Calculated properties

compound  space group  method  remark  result  expt.
CsPH  P1  r2SCAN+rVV10  -  hull distance 20 meV per atom; E_coh 2.66 eV per atom; mass per unit volume 2.92 g/cm³  -
ScBe3As3  R-3  r²SCAN  -  hull distance 0.0 meV per atom; E_coh 4.04 eV per atom; mass per unit volume 4.25 g/cm³  -
NaSrInI4  Imma  r2SCAN+rVV10  -  hull distance 61 meV per atom; E_coh 2.99 eV per atom; mass per unit volume 4.21 g/cm³; E_form (SOC) -1.325 eV per atom  -
Ba3Si6O9N4  P3  r²SCAN  -  hull distance 0.0 meV per atom; E_coh 6.22 eV per atom; mass per unit volume 4.18 g/cm³  -
Ba2LaBiO6  I4/m  r²SCAN  -  hull distance 0.0 meV per atom; E_coh 5.33 eV per atom; mass per unit volume 7.00 g/cm³; E_form (SOC) -2.550 eV per atom  -
HgGaSCl  P3m1  r2SCAN+rVV10  -  hull distance 57 meV per atom; E_coh 2.80 eV per atom; mass per unit volume 5.50 g/cm³; E_form (SOC) -0.742 eV per atom  -
HfNb(PO4)3  R3c  r²SCAN  -  hull distance 0.0 meV per atom; E_coh 6.17 eV per atom; mass per unit volume 3.69 g/cm³; E_form (SOC) -2.814 eV per atom  -
CuMnSbO6  P42nm  r2SCAN+U  -  hull distance 22 meV per atom; mass per unit volume 6.09 g/cm³; E_form (SOC) -1.411 eV per atom  -
TlSn2SbO8  Cmmm  r²SCAN  -  hull distance 27 meV per atom; E_coh 4.35 eV per atom; mass per unit volume 7.67 g/cm³; E_form (SOC) -1.515 eV per atom  -
DyPS4  I41/acd  r²SCAN  4f levels left out  hull distance 0.0 meV per atom; mass per unit volume 3.90 g/cm³  -
C26H30Cl2F2N4O2Pd  P-1  r2SCAN+rVV10  -  hull distance 197 meV per atom; E_coh 4.79 eV per atom; mass per unit volume 1.72 g/cm³  -
Sr2Ga2S5  Pbca  r²SCAN  -  hull distance 7 meV per atom; E_coh 4.28 eV per atom; mass per unit volume 3.71 g/cm³  -
Dy4B4O11F2  C2/c  r²SCAN  4f levels left out  hull distance 34 meV per atom; mass per unit volume 7.25 g/cm³  -
Rb2Nb3O5Cl7  C2/c  r²SCAN  -  hull distance 0.0 meV per atom; E_coh 4.92 eV per atom; mass per unit volume 3.28 g/cm³  -
Cs2LiEuCl6  Fm-3m  r2SCAN+rVV10  -  hull distance 0.0 meV per atom; E_coh 3.72 eV per atom; mass per unit volume 3.70 g/cm³  -
HfFeRhIn  F-43m  r²SCAN  -  hull distance 122 meV per atom; E_coh 5.14 eV per atom; mass per unit volume 11.46 g/cm³; E_form (SOC) -0.425 eV per atom  -
CsDyVBr6  P312  r2SCAN+U+rVV10  4f levels left out  hull distance 53 meV per atom; mass per unit volume 4.01 g/cm³; M_tot (excl. 4f) 3 μB per formula unit  -
NaAgCd2Cl6  C2/c  r2SCAN+rVV10  -  hull distance 70 meV per atom; E_coh 2.84 eV per atom; mass per unit volume 3.66 g/cm³  -
Co4B6O13  I-43m  r2SCAN+U  -  hull distance 0.0 meV per atom; mass per unit volume 4.02 g/cm³  -
CaGa2As2  P63/mmc  r²SCAN  -  hull distance 0.0 meV per atom; E_coh 3.48 eV per atom; mass per unit volume 4.78 g/cm³  CaGa2As2 (trigonal): density = 4.793 g/cm³ (200 K, calculated from X-ray cell)
wurtzite GaSb  P63mc  r2SCAN+rVV10  -  hull distance 12 meV per atom; E_coh 3.11 eV per atom; mass per unit volume 5.60 g/cm³; E_form (SOC) -0.193 eV per atom  GaSb (F-43m): cohesive energy = 2.96 eV per atom (heats of formation), density = 5.6137 g/cm³ (single crystal, 298 K), formation enthalpy = -42 kJ/mol (298 K, thermochemical tables)
I2Cl  C2  r2SCAN+rVV10  -  hull distance 22 meV per atom; E_coh 1.56 eV per atom; mass per unit volume 4.29 g/cm³; E_form (SOC) -0.160 eV per atom  -
CsKPbO3  Cmcm  r²SCAN  -  hull distance 12 meV per atom; E_coh 3.52 eV per atom; mass per unit volume 5.56 g/cm³; E_form (SOC) -1.336 eV per atom  -
In4SeS3  Pmn21  r2SCAN+rVV10  -  hull distance 143 meV per atom; E_coh 3.36 eV per atom; mass per unit volume 4.36 g/cm³  -